Computed values

KIn5S8 [#12]
functional: DFT (r2SCAN)
modulus of elasticity in shear: 19 GPa
modulus of elasticity in tension: 49 GPa

Ca3WO6 [C2/m], -1.5% uniaxial strain along [100]
functional: DFT (r2SCAN)
calculated electronic band gap: 3.57 eV
measured: unstrained Ca3WO6 (P21/c): band gap 3.6 eV (powder, diffuse reflectance)

ordered Sn0.25Si0.25Ge0.5 [#25]
functional: MS0
cell volume per atom: 24.9 Å^3/atom

vanadyl molybdate [#2]
functional: r²SCAN+U
magnetic moment: 0.00 μB per atom

BaNiZn2 [#63]
functional: DFT (r2SCAN)
ε″ (interband, 3 eV): 8.1
ε″ (interband, 5 eV): 4.5

CaCu2GaAl [P4/nmm]
functional: DFT (r2SCAN)
Cu–Al nearest-neighbor distance: 2.43 angstrom
Cu–Ga nearest-neighbor distance: 2.49 angstrom
Ca–Cu nearest-neighbor distance: 3.18 angstrom

Cu2Ga2Te3S [#5], vanadium at the Cu position
functional: r²SCAN+rVV10 with HSE06 band edges
(2+/+) thermodynamic transition level above the valence band edge: 0.11 eV
(2+/+) thermodynamic transition level below the conduction band edge: 1.37 eV
(+/0) thermodynamic transition level above the valence band edge: 1.19 eV
(+/0) thermodynamic transition level below the conduction band edge: 0.29 eV
(0/2-) thermodynamic transition level above the valence band edge: 1.47 eV
(0/2-) thermodynamic transition level below the conduction band edge: 0.01 eV

TiTa2C [#65]
functional: DFT (r2SCAN)
density: 11.56 g/cm3
mean nearest-neighbour (NN) spacing: 2.164 angstrom
a: 4.635 angstrom
cell length b: 8.660 angstrom
cell length c: 3.019 angstrom
average distance from the Ti site to its 2 nearest neighbors: 2.317 angstrom

K2Be3Mn2F12 [P213]
functional: r²SCAN+U shifted to the HSE06 gap
energy at which direct absorption first reaches 10 per micrometre: 9.53 eV
α_dir(589 nm): 0.00 per μm
ideal solar conversion efficiency of a 0.5 micron thick PV cell without phonon-assisted absorption: 0.0 %

Y2Ga2Al3 [#12]
functional: DFT (r2SCAN)
volume-normalized absorption cross section of a small nanosphere in water (400–700 nm): 12 μm²/μm³
volume-normalized absorption cross section of a small nanosphere in water (700–1350 nm): 4.4 μm²/μm³

manganese(II) selenite [#14]
functional: r²SCAN+U
calculated E_g (direct): 3.82 eV

KTl3F6 [P21/c]
functional: DFT (r2SCAN)
mean Bader atomic volume of potassium: 19.2 Å³
mean Bader atomic volume of thallium: 25.5 Å³
mean Bader atomic volume of fluorine: 16.4 Å³

HfTi2S6 [P-31m], at 300 K
functional: r²SCAN+rVV10
third-order anharmonic force in classically sampled thermal configurations as a percent of the harmonic force: 17
Γ_4ph as a percentage of Γ_total for heat-carrying phonons: 12
tunnelling contribution as a percentage of thermal conductivity: 6

a-Al0.59Si0.22La0.19O1.61
functional: r²SCAN+rVV10
remark: a learned potential made the glass
density: 3.652 g/cm3
modulus of elasticity in tension: 94.574 GPa
average cation coordination: 4.771
average bond length d_avg: 1.974 angstrom
formation energy: -3.280 eV atom⁻¹

CaTaF7 [P21/m]
functional: DFT (r2SCAN)
conduction-band effective mass: 14.00 m₀

farringtonite-type Co3(PO4)2 [P21/c], neutral O vacancy, site 4e at 0.28 0.64 0.45, O-rich
functional: r²SCAN+U
change in total magnetization: 0.0 μ_B